Calculations on Na2InSb [Fm-3m] with r2SCAN meta-GGA yield a ρ of 4.44 g/cm³, an energy above the convex hull of competing phases of 120 meV atom⁻¹ and an atomization energy per atom of 2.12 eV atom⁻¹.
With DFT-LDA, we obtain for TaMo2CN2 [P-6m2] a density of states within about 0.2 eV of the Fermi energy of 0.303 states/eV per atom.
Calculations on ordered In4Se2.75S0.25 [Pm, #6] with DFT (PBE) (remark: doubtful: it includes the strain energy of another functional's geometry) yield an enthalpy of mixing ΔH_mix from the Pnnm end members In4Se3 and In4S3 of 0.121 meV atom⁻¹.
Calculations on KNaAg2F5 [Pmc21] with r2SCAN meta-GGA yield a ρ of 4.46 g/cm³, an energy above the convex hull of competing phases of 45 meV atom⁻¹, an atomization energy per atom of 3.34 eV atom⁻¹ and a DOS at the Fermi level of 0.30 per eV per atom.
Calculations on RbAuTe [Pmma, #51] with r2SCAN+rVV10 yield a magnetization M of 0.00 μ_B/atom.
Calculations on Y3CSb [Pm-3m, #221] with r2SCAN meta-GGA yield a spectral width of the hyperbolic region of 0.00 eV, a C* (CIE L*C*h) of 11, a L* of 62, a CIE a* of 11, a color coordinate b* of 2 and a lowest of the three principal plasma energies of 4.49 eV.
Calculations on Zr5Ir3B [P63/mcm, #193] with r2SCAN meta-GGA yield an average volume per atom of 17.7 Å^3/atom.
With PET-OMAD-S (machine-learned potential), we obtain for CdHgS2 [R3m] a shear modulus (VRH average) of 15.47 GPa, a polycrystalline Young's modulus (Hill) of 42.71 GPa, a C11 of 86.36 GPa, a C12 of 49.65 GPa, a C13 of 43.29 GPa and a C33 of 90.42 GPa.
As measured, BP (F-43m) has a band gap of 2.1 eV. Calculations on wurtzite BP [P63mc, #186] with GFN1-xTB (tight binding) yield a calculated bandgap of 2.57 eV.
With r2SCAN meta-GGA, we obtain for NaHfF5 [Pnma, #62] a magnetization M of 0.00 μ_B/atom.
With PET-MAD-S 1.6 (machine-learned potential), we obtain for Ge2Si [I-4m2, #119] (ε_biax = -2% in the (110) plane) a lowest ω_opt(Γ) (< 0 if imaginary) of 84.69 cm-1.
Calculations on PtIn [P63/mmc, #194] with r2SCAN meta-GGA yield a magnetization M of 0.00 μ_B/atom.
With r2SCAN+U, we obtain for Li2V3O7 [R3] a largest atom-resolved magnetic moment of 0.77 μB, a saturation magnetization of 0.29 T and an energy gain of the FM state over the most stable alternative spin configuration of 3 meV per magnetic atom.
With DFT (PBEsol), we obtain for ordered Cs0.75K0.25I [Pm-3m, #221] an average volume per atom of 53.4 Å^3/atom.
Calculations on Cs2SrF4 [Cmcm, #63] with DFT (PBEsol) yield an average volume per atom of 23.3 Å^3/atom.
With r2SCAN meta-GGA, we obtain for TcF3 [R-3c, #167] a ρ of 4.94 g/cm³, an energy above the convex hull of competing phases of 45 meV atom⁻¹ and a DOS at the Fermi level of 0.24 per eV per atom.